Computed values

Formula & Space group & Case & Method & Remark & Result & experiment \\
\hline
Zr4TiTaN6 & Amm2 & - & PET-MAD-S 1.6 (machine-learned potential) & without LO-TO splitting & highest optical phonon frequency at Γ 674 cm^-1 & - \\
pyrite-type iron diselenide & - & - & r²SCAN+SOC & The undoped crystal's own electrons and holes change the coefficient by 10 μV/K or more up to 10¹⁸ per cm³ at 300 K, up to 10²⁰ at 600 K and up to 10²¹ at 900 K, and the second set's often at heavier doping and lower temperature too. Those values, of which some even have their sign reversed, hang on the gap, and on giving electrons and holes the same relaxation time. r2SCAN usually makes a gap too narrow. HSE06 gives these bands a gap of 1.55 eV; The holes are so heavy that they may hop rather than move in bands, which the calculation assumes & undoped electrical conductivity over relaxation time at 300 K 0.0013 ×10¹⁸ per Ω m s; undoped electrical conductivity over relaxation time at 600 K 0.28 ×10¹⁸ per Ω m s; undoped electrical conductivity over relaxation time at 900 K 1.7 ×10¹⁸ per Ω m s & - \\
Li2CN2 & I4/mmm & -1% biaxial strain in the (001) plane & DFT (r2SCAN) & - & cell volume per atom 11.5 Å3/atom & unstrained Li2CN2 (I4/mmm): volume 11.78 Å³/atom (diffraction) \\
InNi$_{2}$Sb & P-6m2, #187 & - & hybrid DFT (HSE06) & - & lowest zone-center optical phonon frequency (negative if imaginary) 129.6 cm^-1 & - \\
CrSnInCl$_{6}$ & P3, #143 & +3% shear deformation between [1-100] and [11-20] & rVV10 & doubtful & directionally averaged hole effective mass (harmonic mean) 2.136 mₑ & - \\
CrGdOSe$_{2}$ & C2/m, #12 & - & DFT (r2SCAN) & - & ΔH$_{f}$ -2.08 eV atom⁻¹ & - \\
NiLa$_{2}$BaO$_{5}$ & Immm, #71 & - & DFT (r2SCAN) & - & average on-site plus induced spin moment μ$_{s}$ per Ni 1.91 μ_B & - \\
iodosyl trifluoride & P2$_{1}$2$_{1}$2$_{1}$, #19 & CB electrons & r²SCAN+SOC & - & Seebeck coefficient α for a doping density of 1e+18/cm³ at 600 K -571 μV/K; Seebeck coefficient α for a doping density of 1e+19/cm³ at 600 K -374 μV/K; Seebeck coefficient α for a doping density of 1e+20/cm³ at 600 K -188 μV/K & - \\
C15 NbCr2 & Fd-3m & at 300 K & DFT (r2SCAN) & - & median mean free path of heat-carrying phonons 49 nm; median phonon group velocity (heat-carrying modes) 2.8 km/s; median phonon lifetime (heat-carrying modes) 19 ps & - \\
Hg$_{3}$Er & P6$_{3}$/mmc, #194 & - & DFT (r2SCAN) & - & electronic density of states N(E$_{F}$) with SO coupling 0.48 per eV per atom & - \\
VB$_{2}$F$_{8}$ & C2/m, #12 & - & r²SCAN+D3(BJ) & - & lowest zone-center optical phonon frequency (negative if imaginary) 83.37 cm^-1 & - \\
TlCs$_{2}$SbCl$_{6}$ & Fm-3m, #225 & - & r²SCAN+rVV10 & - & electron effective mass 0.36 mₑ & - \\
LaFrS$_{2}$ & P6$_{3}$/mmc, #194 & at the lattice parameters of FrLuS$_{2}$ & hybrid DFT (HSE06) & - & calculated minimum direct band gap 3.029 eV & - \\
IrRhVMg & F-43m, #216 & - & DFT (r2SCAN) & - & DOS(E$_{F}$) 0.89 per eV per atom & - \\
(ZrO$_{2}$)$_{0.494}$(La$_{2}$O$_{3}$)$_{0.124}$(SiO$_{2}$)$_{0.225}$(HfO$_{2}$)$_{0.157}$ glass & - & - & r²SCAN+rVV10 & a learned potential made the glass & mass per unit volume 5.67 g/cm^3 & - \\
SnPtRhSc & I-4m2, #119 & - & DFT (r2SCAN) & - & shear modulus 65.5 GPa; E 174 GPa; Poisson's coefficient ν 0.33; theoretical density 11.4 g/cm^3; bulk modulus of elasticity 168 GPa; elastic anisotropy (universal index) 0.62 & - \\
MnRhP & P-62m & - & DFT (r2SCAN) & - & number of electrons in occupied 3d states per Mn atom 5.6; occupied Mn 3d band centre relative to E$_{F}$ -3.19 eV; number of electrons in occupied 4d states per Rh atom 8.3; occupied Rh 4d band centre relative to E$_{F}$ -3.63 eV; number of electrons in occupied 3p states per P atom 3.8; occupied P 3p band centre relative to E$_{F}$ -5.48 eV & - \\
potassium tetraamidozincate & P-1, #2 & hole carriers & HSE06+SOC & - & Seebeck coefficient α for a doping density of 1e+18/cm³ at 300 K 624 μV/K; Seebeck coefficient α for a doping density of 1e+19/cm³ at 300 K 426 μV/K; Seebeck coefficient α for a doping density of 1e+20/cm³ at 300 K 235 μV/K; Seebeck coefficient α for a doping density of 1e+21/cm³ at 300 K 76 μV/K & - \\
Cu2SSeTeZr & #12 & - & DFT (r2SCAN) & - & R at λ = 450 nm 37 %; R at λ = 550 nm 40 %; R at λ = 633 nm 41 %; R at λ = 650 nm 41 % & - \\
MnBiTlF$_{6}$ & P-31c, #163 & - & r²SCAN+U & - & m$_{e}$* (∥ ab) 2.8 mₑ; m$_{e}$*[001] 2.4 mₑ & - \\
C$_{12}$H$_{21}$NO$_{2}$ & P-1, #2 & - & r²SCAN+rVV10 & - & number of electrons in occupied 2p states per N atom 3.2; N 2p-band center vs. VBM (occupied states) -4.30 eV & - \\
tantalum trisulfide & P-1, #2 & - & r²SCAN+rVV10 & - & cell volume per atom 19.0 Å3/atom & TaS3 (P21/m): volume 18.56 Å³/atom (diffraction) \\
rhombohedral GeSb$_{2}$Te$_{4}$ (0001) deposited on β-Lu$_{2}$Si$_{2}$O$_{7}$ (010) & - & - & r²SCAN+rVV10 with HSE06 band edges & - & VBM of GeSb$_{2}$Te$_{4}$ relative to Lu$_{2}$Si$_{2}$O$_{7}$ 2.26 eV & - \\
In2SeS & Pmn21 & sheet, 1 layer & r²SCAN+D3(BJ)-ATM+SOC & - & cleavage energy E$_{cl}$ 0.21 J m⁻² & - \\